{"compound": "AgThPO", "space_group": "#129", "system": "300 K", "method": "r²SCAN", "remark": "These force constants put the top of the spectrum at 499 cm⁻¹, where frozen waves give 563, so the fit is doubtful", "a-axis lattice thermal conductivity of a single 100 nm grain [W m⁻¹ K⁻¹]": 6.2, "lattice thermal conductivity along the b axis within a single 100 nm grain [W m⁻¹ K⁻¹]": 6.2, "single-grain lattice thermal conductivity κl (c axis, 100 nm grain) [W m⁻¹ K⁻¹]": 1.3}
{"compound": "HgCu2SiSe3S", "space_group": "#8", "system": "300 K", "method": "r²SCAN", "frequency at 50% cumulative lattice thermal conductivity for 100 nm grains [cm⁻¹]": 34, "frequency at 90% cumulative lattice thermal conductivity for 100 nm grains [cm⁻¹]": 88}
{"compound": "Ru5PdGa6", "space_group": "Immm", "method": "r²SCAN", "zz component of the Pd electric-field-gradient tensor in its principal axis system [×10²¹ V/m²]": 2.75, "asymmetry parameter of the electric field gradient at Pd": 0.91, "magnitude of CQ(Pd) [MHz]": 43.9, "highest Pd NQR frequency [MHz]": 11.8}
{"compound": "amorphous Ta0.74La0.19Si0.07O2.275", "method": "r²SCAN+rVV10", "remark": "a learned potential made the glass; this method failed its lab check; its conductivities tend to be low", "κAF at 600 K [W m⁻¹ K⁻¹]": 0.772}
{"compound": "chalcopyrite CuAlS2", "space_group": "I-42d", "system": "on the r2SCAN structure", "method": "DD-r²SCANH with spin-orbit coupling", "computed minimum direct energy gap [eV]": 3.47, "experimental value": "band gap 3.6 eV (direct)"}
{"compound": "Co2Ba6ON6", "space_group": "#148", "method": "r²SCAN", "zz component of the Ba electric-field-gradient tensor in its principal axis system [×10²¹ V/m²]": -9.54, "asymmetry parameter of the electric field gradient at Ba": 0.60, "magnitude of CQ(Ba) [MHz]": 54.4, "highest Ba NQR frequency [MHz]": 28.8, "zz component of the Co electric-field-gradient tensor in its principal axis system [×10²¹ V/m²]": 2.43, "asymmetry parameter of the electric field gradient at Co": 0.65}
{"compound": "MgK2S2", "space_group": "#72", "method": "r²SCAN+rVV10 shifted to the HSE06 gap", "refractive index along the a axis at 589 nm": 1.90, "index of refraction along b at a wavelength of 589 nm": 1.88, "n (E ∥ c, λ = 589 nm)": 1.91}
{"compound": "Al7Ag4Ca3", "space_group": "#12", "method": "r²SCAN", "ρ × λ (worst axis) [×10⁻¹⁶ Ω m²]": 25.7}
{"compound": "Ba3SiO5", "space_group": "I4/mcm", "method": "r²SCAN", "Fröhlich α (electrons)": 6.44, "αh": 6.24, "average LO phonon energy [meV]": 45}
{"compound": "wurtz-kesterite SnCdAg2S4", "system": "N substituting for S (NS), position 2a, x/a = 0.86, y/b = 0.18, z/c = 0.5", "method": "r²SCAN+rVV10 with HSE06 band edges", "luminescence band width at 300 K for capture of a hole by the defect with charge -1 [eV]": 0.26}
{"compound": "1T-SnSeS", "method": "r²SCAN", "remark": "signs depend on the cell's orientation", "d22 coefficient for second-harmonic generation [pm/V]": -13.6, "d33 coefficient for second-harmonic generation [pm/V]": -12.7, "d31 coefficient for second-harmonic generation [pm/V]": -6.30}
{"compound": "Ca3Ta2O8", "space_group": "Cmce", "system": "at 600 K", "method": "r²SCAN", "lattice thermal conductivity (κl) along [100] [W m⁻¹ K⁻¹]": 2.9, "b-axis lattice thermal conductivity [W m⁻¹ K⁻¹]": 2.0, "lattice thermal conductivity along the c axis [W m⁻¹ K⁻¹]": 2.5}
{"compound": "HgLiCsTe2", "space_group": "#119", "method": "r²SCAN+rVV10", "E_above_hull [meV/atom]": 0.0, "cohesion energy [eV/atom]": 2.55, "density ρ [g/cm³]": 5.97, "formation energy with SOC [eV/atom]": -0.928}
{"compound": "NiFe2Te2", "space_group": "Ibam", "method": "HSE06", "computed minimum direct energy gap [eV]": 0.74}
{"compound": "boralsilite (Al16Si2B6O37)", "method": "r²SCAN", "shear modulus μ [GPa]": 97.2, "Young's modulus of elasticity [GPa]": 245, "transverse contraction ratio": 0.26, "density ρ [g/cm³]": 3.07, "bulk modulus [GPa]": 165, "universal anisotropy": 0.30}
{"compound": "A-site-ordered perovskite Ru4Cu3SrO12", "method": "r²SCAN", "Sr-projected mean phonon frequency [cm⁻¹]": 154, "Cu-projected mean phonon frequency [cm⁻¹]": 233, "Ru-projected mean phonon frequency [cm⁻¹]": 239, "O-projected mean phonon frequency [cm⁻¹]": 436}
{"compound": "double perovskite NbNdBa2O6", "method": "r²SCAN", "formation energy per atom [eV/atom]": -3.3}
{"compound": "KNH2SO3", "space_group": "#57", "method": "r²SCAN shifted to the HSE06 gap", "refractive index along the a axis at 589 nm": 1.55, "index of refraction along b at a wavelength of 589 nm": 1.53, "n (E ∥ c, λ = 589 nm)": 1.57, "experimental value": "refractive index 1.515 (at 589 nm, greatest principal value), refractive index 1.487 (at 589 nm, least principal value)"}
{"compound": "TaSr2K3O6", "space_group": "#12", "method": "r²SCAN", "computed VBM–CBM gap [eV]": 4.2}
{"compound": "Rh2O3(II)-type In2O3", "system": "F substituting for O (FO), growth environment most conducive to this defect, lattice site 4c (0, 0.96, 0.25)", "method": "r²SCAN with HSE06 band edges", "remark": "Its formation energy is below zero at every Fermi level, so either the crystal takes up this defect in bulk, or a competing phase that would limit it isn't listed", "E_form (EF at midgap) [eV]": -1.64}
{"compound": "cubic inverse perovskite Ca3GeO", "system": "Cu substituting for Ca (CuCa), substitution level 1/21", "method": "r²SCAN", "substitutional energy [eV]": 3.0}
{"compound": "gray As", "space_group": "R-3m", "system": "sheet, 1 layer", "method": "r²SCAN+D4", "computed direct band gap [eV]": 2.442, "experimental value": "bulk As (Cmce): band gap 0.29 eV (quoted from a scanning tunnelling study)"}
{"compound": "InZn", "space_group": "#221", "method": "r²SCAN", "density of states at the Fermi level [per eV per atom]": 0.37}
{"compound": "WPO5", "space_group": "P212121", "method": "r²SCAN+U", "valence band effective density of states Nv at 300 K [cm^-3]": 1.3e+20, "energy separation to the next valence band of the same spin [eV]": 0.00, "depth of the opposite-spin valence-band top below the VBM [eV]": 2.83}
{"compound": "Al4GeO8", "space_group": "#12", "system": "self-localized electron", "method": "r²SCAN", "polaron binding energy [eV]": 0.29, "depth of the level below the bottom of the conduction band [eV]": 2.05, "distortion energy E_dist [eV]": 1.76, "activation energy for hopping [eV]": 0.29}
{"compound": "γ-NaAsSe2", "space_group": "Pc", "method": "r²SCAN+SOC", "SOC-induced valence-band spin splitting [meV]": 6, "coefficient α of the SOC-induced valence-band spin splitting [eV Å]": 0.15, "conduction band spin-splitting energy [meV]": 0.00}
{"compound": "AgBaP", "space_group": "#109", "method": "HSE06", "computed VBM–CBM gap [eV]": 0.8}
{"compound": "ZnPt4La", "space_group": "#65", "method": "r²SCAN", "shortest Pt–Zn distance [Å]": 2.63, "shortest La–Pt distance [Å]": 2.99}
{"compound": "ZnEuSi", "space_group": "#194", "method": "MS-PBEl", "volume [Å^3/atom]": 22, "experimental value": "volume 23.02 Å³/atom (diffraction)"}
{"compound": "Sc6Rh2Al", "space_group": "Immm", "method": "r²SCAN", "elastic tensor component C44 [GPa]": 31.9, "elastic tensor component C55 [GPa]": 39.7, "elastic tensor component C66 [GPa]": 32.4}
{"compound": "zinc oxide (10−10) (wurtzite structure) with an iridium(111) overlayer", "method": "r²SCAN+rVV10", "equilibrium interface separation deq [Å]": 2.18}
{"compound": "Ti3WO8", "space_group": "#71", "system": "biaxially strained by -2.4% in the (001) plane", "method": "GGA-PBEsol", "remark": "doubtful: the average over energy may be far from the value at the Fermi level itself, and can even change the other way", "electronic density of states near the Fermi level (within about 0.4 eV) [states/eV per atom]": 0.478}